Simulation summary

Calculations on NiAsSe (P213, no. 198) with r2SCAN meta-GGA yield a volume of 17 Å³/atom. In the lab, it shows a volume of 16.66 Å³/atom (diffraction). Calculations on a SrTiO3 (110) [Pm-3m]/ScAlN2 (110) [Pmc21] [wurtzite (10-10)] stack with r2SCAN+rVV10 yield a work of separation of 1.64 J/m², a shortest distance across of 1.85 Å and an interface dipole of 0.115 eV. Calculations on the indium molybdenum oxide InMoO4 (Cmmm, no. 65) with HSE06 hybrid DFT yield a calculated band gap of 1.9 eV. With r2SCAN+rVV10 shifted to the HSE06 gap, we obtain for KGe3As3 (Pnma, no. 62) a calculated onset above band gap of 0.25 eV, an onset of direct absorption at 10 per μm of 2.27 eV, a direct absorption at 589 nm of 8.8 per μm and an efficiency of an ideal solar cell 0.5 μm thick by direct absorption of 26.0 %.